Simulation summary

Ba$_2$ZnTeO$_6$ (Fm$\bar{3}$m); GW (G0W0@r2SCAN); calculated E$_g$: 3.12 eV [expt.: Ba2ZnTeO6 (12-layer polytype, R-3m): band gap 3.52 eV (powder, UV-visible absorption)]
anti-Ruddlesden-Popper Na$_4$OI$_2$; r2SCAN meta-GGA; calculated smallest valence-to-conduction band separation at the same k-point: 3.01 eV